DFT results

| crystal | symmetry | system | functional | remark | result | experimental value |
|---|---|---|---|---|---|---|
| hawleyite (cadmium sulfide) | - | - | DD-RSH-CAM with spin-orbit coupling | - | theoretical band gap 2.68 eV | band gap = 2.42 eV (sphalerite, 298 K) |
| NaGdO2 | I41/amd | (101) surface, ending in Na over O | r2SCAN | - | local magnetic moment of the topmost Gd atoms 6.79 Bohr magnetons | - |
| Hf4NbN4 | I4/m | (001) surface, 4.5 Å film | r2SCAN | - | mean density of states in a window of roughly ±0.2 eV centred on EF 0.574 states/eV per atom | - |
| calcium manganese germanide (Ca4MnGe) | P4/nmm, no. 129 | double counting: fixed, kelvin: 600, wavelength: 555 | r2SCAN+DMFT at 600 K with a fixed double counting | - | Eg from paramagnetic DMFT optics 0.0 eV | - |
| Hf-Pd-Pt-Au compound Hf2Pd3PtAu2 | C222, no. 21 | - | r2SCAN | - | mean bond length at the Pt site for 12-fold coordination 2.860 Å | - |
| magnesium bismuthate | P4_2/mnm, no. 136 | - | r2SCAN | - | E_form -1.39 eV/atom | - |
| C12H14O16Zn3 | P-1 | electrons | HSE06 + SOC | The electrons are so heavy that they may hop rather than move in bands, which the calculation assumes | 300 K Seebeck coefficient when doped to 1e+18 carriers per cubic centimeter -730 uV/K; 300 K Seebeck coefficient when doped to 1e+19 carriers per cubic centimeter -532 uV/K; 300 K Seebeck coefficient when doped to 1e+20 carriers per cubic centimeter -333 uV/K; 300 K Seebeck coefficient when doped to 1e+21 carriers per cubic centimeter -132 uV/K | - |
| Sr2GaTaO6 | I4/m | electrons | r2SCAN + SOC | - | 300 K Seebeck coefficient when doped to 1e+18 carriers per cubic centimeter -592 uV/K; 300 K Seebeck coefficient when doped to 1e+19 carriers per cubic centimeter -396 uV/K; 300 K Seebeck coefficient when doped to 1e+20 carriers per cubic centimeter -217 uV/K; 300 K Seebeck coefficient when doped to 1e+21 carriers per cubic centimeter -93 uV/K | - |
| strontium bismuth aluminum selenide (Sr2BiAlSe5) | Cmc2_1, no. 36 | - | r2SCAN+rVV10 | - | elastic shear modulus 23.5 GPa; E 60.1 GPa; negative ratio of transverse to axial strain 0.28; crystallographic density Dx 5.45 g cm⁻³; B 44.4 GPa; universal anisotropy 0.64 | - |
| hexagonal zinc telluride | P6_3mc, no. 186 | -1.6% biaxial strain in the (10-10) plane | HSE06 | - | atomic volume 28.4 Å³ per atom | unstrained ZnTe (P63mc): volume = 27.59 Å³/atom (diffraction) |
| N10Si7Sr | Pc, no. 7 | N-on-Si antisite (N_Si), site 2a at 0.65 0.38 0.28 | DD-RSH-CAM | further charges may be stable | (2−/3−) CTL above the VBM 4.45 eV; (2−/3−) CTL below the CBM 1.88 eV | - |
| nickel orthosilicate spinel | - | - | HSE06 | - | theoretical min. direct gap 4.98 eV; crystallographic density Dx 5.34 g cm⁻³; energy above the convex hull of competing phases 17 meV per atom | density = 5.35 g/cm³ (spinel) |
| calcium manganite | Pnma, no. 62 | at 600 K | r2SCAN+U | - | third-order anharmonic force in classically sampled thermal configurations as a percent of the harmonic force 20; Γ_4ph as a percentage of Γ_total for heat-carrying phonons 12; percentage contribution of tunneling to thermal conductivity 21 | - |
| sodium calcium lanthanum fluoride (NaCa2LaF8) | I4/mmm, no. 139 | - | r2SCAN | - | crystallographic density Dx 3.87 g cm⁻³; energy above the convex hull of competing phases 16 meV per atom; E_coh per atom 5.44 eV/atom | - |
| C14H15BrClN3O3 | P-1, no. 2 | - | r2SCAN + SOC | - | spin-splitting energy ΔE (VB) 0.00 meV; VB spin-splitting coefficient α 0.00 eV Å; conduction-band spin splitting Δc 0.00 meV; conduction-band spin-splitting coefficient α 0.00 eV Å | - |
| inverse weberite MnGaF5·2H2O | - | - | r2SCAN+U | - | root-mean-square displacement of manganese atoms along a at 298 K 0.088 Å; rms vibrational amplitude of Mn in the b direction at 298 K 0.101 Å; u_rms of Mn along c at 298 K 0.109 Å; root-mean-square displacement of gallium atoms along a at 298 K 0.072 Å; rms vibrational amplitude of Ga in the b direction at 298 K 0.080 Å; u_rms of Ga along c at 298 K 0.092 Å | - |
| Ca-Pt-In-Ga compound Ca2Pt4InGa3 | P-4m2, no. 115 | - | r2SCAN | - | bare Drude plasma energy 4.04 eV; lowest principal unscreened plasma frequency 3.55 eV; lowest-energy plasmon 12.62 eV; localised surface plasmon Q factor (−ε1/ε2) for 633 nm light 0.71; fraction of incident sunlight absorbed by an opaque specimen 34 %; visible light transmission (VLT) through a 10 nm film 32 % | - |
| Pd12Sn3Te | P4/mmm | - | r2SCAN | - | ρλ figure of merit along the worst transport axis 43.6 ×10⁻¹⁶ Ω m² | - |
| Ti-Mn-Al compound Ti3MnAl2 | Cmmm, no. 65 | - | r2SCAN + SOC | - | spin magnetisation 0.13 T | - |
| K3O8P2Pu | P2_1/m, no. 11 | - | r2SCAN | - | atomic volume 14.3 Å³ per atom | - |
| ScGe3 | Cmcm | - | r2SCAN | - | volume-specific absorption cross-section σ_abs/V of a small sphere in H₂O (400–700 nm) 12 μm²/μm³; volume-specific absorption cross-section σ_abs/V of a small sphere in H₂O (700–1350 nm) 3.1 μm²/μm³ | - |
| Nd4O4Se3 | Amm2 | holes | r2SCAN + SOC | - | 600 K Seebeck coefficient when doped to 1e+18 carriers per cubic centimeter 718 uV/K; 600 K Seebeck coefficient when doped to 1e+19 carriers per cubic centimeter 520 uV/K; 600 K Seebeck coefficient when doped to 1e+20 carriers per cubic centimeter 324 uV/K; 600 K Seebeck coefficient when doped to 1e+21 carriers per cubic centimeter 130 uV/K | - |
| ZrC12 | Fm-3m | on the lattice of ZrB12 | HISS | - | theoretical band gap 0.00 eV | - |
| potassium silver gold selenide (K2AgAuSe2) | P-6m2, no. 187 | - | MACE-MPA-0 (machine-learned potential) | - | elastic stiffness c44 9.56 GPa; ν_VRH 0.296; longitudinal wave velocity of the polycrystalline aggregate 3.007 km/s; vt (polycrystal) 1.618 km/s; Debye temperature derived from elastic moduli 175.4 K | - |
| Br6GeRbSc | P312, no. 149 | - | r2SCAN+rVV10 | - | hole eff. mass (ab plane) 11 mₑ; hole effective mass along the c axis 17 mₑ | - |
| HfRuIrGa | F-43m | - | r2SCAN | - | elastic shear modulus 116 GPa; E 299 GPa; negative ratio of transverse to axial strain 0.29; crystallographic density Dx 14.7 g cm⁻³; B 232 GPa; universal anisotropy 0.01 | - |
| ilmenite-type zinc metasilicate | R-3, no. 148 | - | r2SCAN | - | ratio of bulk to shear moduli (K/G) 2.79; longitudinal speed of sound 7.79 km/s; transverse speed of sound 3.83 km/s; average speed of sound 4.30 km/s; Debye temperature (ΘD) 617 K; minimum lattice contribution to the thermal conductivity 2.0 W/(m K) | - |
| Ca-Ga-Sn compound Ca5Ga5Sn | P-6m2, no. 187 | - | r2SCAN | - | real part ε1 of the complex permittivity for 633 nm light -1.6; imaginary part of the dielectric function at 633 nm 24 | - |
| cesium chromium oxide (Cs6Cr2O7) | P2_1/c, no. 14 | - | HSE06 | - | theoretical band gap 3.42 eV | - |
| N3P5Sn4 | R3, no. 146 | - | PBEsol | - | mean density of states in a window of roughly ±0.4 eV centred on EF 0.247 states/eV per atom | - |
| C4N4TaZr7 | Pm, no. 6 | neutral C vacancy (V_C) (site 3 of 4), 32-atom cell, from the pure elements | HSE06 | doubtful: it includes the strain energy of another functional's geometry | formation energy E_f 0.59 eV | - |
| Pb6S5Se | C2/m | -1.6% uniaxial strain along [100] | SevenNet-l3i5 (machine-learned potential) | - | atomic volume 27.5 Å³ per atom | - |